ScSb2O4Cl in P4/mmm, on the lattice of LuSb2O4Cl by SevenNet-l3i5 (machine-learned potential) => bulk modulus B 72 GPa
HfCrB4 in Cmmm, No. 65 by DFT (r2SCAN) => bulk modulus B 257 GPa
Sc2S2Te in Immm by PET-OMAD-S (machine-learned potential) => bulk modulus B 50 GPa
CaOs2Al3 in P4/mmm, No. 123 by SevenNet-0 (machine-learned potential) => bulk modulus B 131 GPa
MgTiIrGa in F-43m, No. 216 by MACE-MPA-0+D3(BJ) (machine-learned potential) => bulk modulus B 194 GPa
SrGeTeO6 in P312, No. 149 by DFT-PBEsol => bulk modulus B 106 GPa
Tl2Se in P-3m1, No. 164 by optPBE-vdW => bulk modulus B 16 GPa
Ti3VRu4Os4Ge4 in P-43m, No. 215 by DFT-PBEsol => bulk modulus B 268 GPa
ZrSiS in P4/nmm by DFT (r2SCAN) => bulk modulus B 133 GPa; vs expt.: bulk modulus = 141 GPa (tetragonal PbFCl-type, high-pressure synchrotron XRD)
Hf4VMoN4 in Cm, No. 8 by MACE-MPA-0 (machine-learned potential) => bulk modulus B 242 GPa
Au2HfIn in Fm-3m, No. 225 by DFT (r2SCAN) => bulk modulus B 145 GPa
CaLaPt4 in F-43m, No. 216 by DFT-PBEsol => bulk modulus B 159 GPa
SrCa2P2 in P-3m1 by PET-OMAD-S+D3(BJ) (machine-learned potential) => bulk modulus B 43 GPa
L10 MnPd in P4/mmm, No. 123 by DFT (r2SCAN) => bulk modulus B 143 GPa
OsRuP4 in P2/m by SevenNet-0 (machine-learned potential) => bulk modulus B 171 GPa
MoFe3 in Fm-3m by DFT (r2SCAN) => bulk modulus B 201 GPa